Simulation summary

MACE-MPA-0+D3(BJ) (machine-learned potential) predicts that a 2D sheet of CdBr$_{2}$ (uniaxial strain ε$_{yy}$ = +1%, y in-plane and ⊥ shortest lattice vector) has a lowest optical phonon frequency at Γ (imaginary shown as negative) of 63.04 cm⁻¹. r2SCAN predicts that cubic Ru$_{2}$FeSc in Fm$\bar{3}$m has a magnetic moment of 0.00 μB/atom. r2SCAN gives orthorhombic TaAgTlKSe$_{4}$ in I222 a ΔE$_{f}$ of -0.83 eV atom⁻¹. r²SCAN+rVV10 with HSE06 band edges predicts that a cubic NiAl(110) contact to cubic RbBr(100) (remark: this method failed a lab check: a barrier's change between two metals on one substrate) has an n-type barrier height of 2.80 eV and a p-type barrier height of 2.56 eV. r2SCAN gives monoclinic IrAcH$_{4}$ in C2/c an E_above_hull of 0.0 meV/atom, an E$_{coh}$ of 4.00 eV atom⁻¹, a D$_{calc}$ of 9.65 g cm⁻³ and a formation energy with SOC of -0.655 eV atom⁻¹. r²SCAN+rVV10 predicts that orthorhombic CdC$_{10}$N$_{2}$H$_{8}$Br$_{2}$ in Cmmm has an average electron effective mass of 4.50 m_e. r2SCAN gives rhombohedral KBe$_{2}$BO$_{3}$F$_{2}$ in R$\bar{3}$c a cell volume per atom of 11.6 Å³ per atom. When KBe2BO3F2 (R-3c) is measured, the volume is 11.75 Å³/atom (291 K, diffraction). r2SCAN gives hexagonal Ni$_{6}$CrTi in P$\bar{6}$m2 a shear modulus of elasticity of 87.0 GPa, an E of 229 GPa, a Poisson's ratio (μ) of 0.31, a D$_{calc}$ of 8.39 g cm⁻³, an inverse volume compressibility of 204 GPa and a universal anisotropy index A^U of 0.31. r2SCAN gives La6Ni4RuAl3Sn in P-6m2 an ε$_{2}$ at 3 eV excluding the intraband (Drude) term of 14 and an ε$_{2}$ at 5 eV excluding the intraband (Drude) term of 7.4. r2SCAN predicts that hexagonal Be$_{3}$ZnRbF$_{9}$ in P$\bar{6}$c2 (T = 300 K) has an intragrain lattice thermal conductivity along a for a grain size of 100 nm of 0.90 W/m-K and a lattice thermal conductivity along the b axis within a single 100 nm grain of 0.90 W/m-K. HSE06 gives triclinic Sn$_{2}$HgMgAs$_{3}$P in P1 (+0.75% equibiaxial strain in (001)) a calculated E$_{g}$ of 0.62 eV. r²SCAN+U gives Ba3NiTa2O9 in P-3m1 a Ta NQCC (absolute value) of 217 MHz and a max. NQR freq. (Ta) of 46.5 MHz. r2SCAN gives the (100) facet of monoclinic Sr$_{2}$P$_{2}$S$_{6}$ in P2$_{1}$/c (S termination above S and Sr) an outward relaxation of surface S atoms relative to the slab center of -0.21 Å. OFR2 gives Li2Ti3NbO8 in P4332 (remark: doubtful: it includes the strain energy of another functional's geometry) a ΔE$_{f}$ of -2.82 eV atom⁻¹. N12-SX gives C12H12Br2Cl2CuN2 in P-1 a magnetic moment of 0.03 μB/atom. r2SCAN gives cubic Sm$_{3}$Sb$_{5}$O$_{12}$ in I$\bar{4}$3m an average electron effective mass of 3.70 m_e. r2SCAN predicts that pyrochlore Bi2Sn2O7 in Fd-3m has an electric field gradient V$_{zz}$ at Bi of -25.8 ×10²¹ V/m², a Bi-site field-gradient asymmetry parameter of 0.00, a Bi NQCC (absolute value) of 263 MHz, a max. NQR freq. (Bi) of 43.9 MHz, an electric field gradient V$_{zz}$ at Sn of 6.92 ×10²¹ V/m² and a Sn-site field-gradient asymmetry parameter of 0.00. PBEsol gives Ga substituting for In in a sheet of InSiTe$_{3}$ (1 out of 6) a ΔE$_{sub}$ of 0.30 eV. HSE06 gives Mn on Si's site in amorphous HfSiO4 (mean over sites) (remark: this method missed its lab check; a learned potential made the glass) a -1 → -2 charge transition level above the valence band top, atoms fixed in the relaxed structure of charge state -1 of 5.31 eV, a vertical (Franck–Condon) -1 → -2 transition level below the CBM of 0.63 eV, a -2 → -1 charge transition level above the valence band top, atoms fixed in the relaxed structure of charge state -2 of 1.66 eV and a vertical (Franck–Condon) -2 → -1 transition level below the CBM of 4.28 eV. r2SCAN gives orthorhombic InAu$_{3}$Ca$_{3}$ in Pnma a ρλ figure of merit along the worst transport axis of 57.4 ×10⁻¹⁶ Ω m². HSE06+SOC predicts that n-type carriers in Ni2In-type SrH$_{2}$ has a Seebeck coefficient α for a doping density of 1e+18/cm³ at 300 K of -501 μV K⁻¹, a Seebeck coefficient α for a doping density of 1e+19/cm³ at 300 K of -306 μV K⁻¹, a Seebeck coefficient α for a doping density of 1e+20/cm³ at 300 K of -130 μV K⁻¹ and a Seebeck coefficient α for a doping density of 1e+21/cm³ at 300 K of -33 μV K⁻¹. r²SCAN+rVV10 gives a statistically disordered mixed crystal of Cr$_{0.048}$Hf$_{0.952}$Se$_{2}$ in P$\bar{3}$m1 a cell volume per atom of 24.9 Å³ per atom. r2SCAN predicts that CaPd9In2 in P4/mmm has a volume-specific absorption cross-section σ$_{abs}$/V of a small sphere in H₂O (400–700 nm) of 18 μm²/μm³ and a volume-specific absorption cross-section σ$_{abs}$/V of a small sphere in H₂O (700–1350 nm) of 5.4 μm²/μm³. HSE06 gives N substituting for O in rhombohedral Al$_{7}$GaO$_{12}$ in R$\bar{3}$ (site (0.0, 0.16, 0.25), multiplicity 18, Wyckoff letter f) a (3+/2+) CTL above the VBM of 0.98 eV, a (3+/2+) CTL below the CBM of 6.47 eV, a (2+/1+) CTL above the VBM of 1.18 eV, a (2+/1+) CTL below the CBM of 6.27 eV, a (1+/0) CTL above the VBM of 1.40 eV and a (1+/0) CTL below the CBM of 6.05 eV.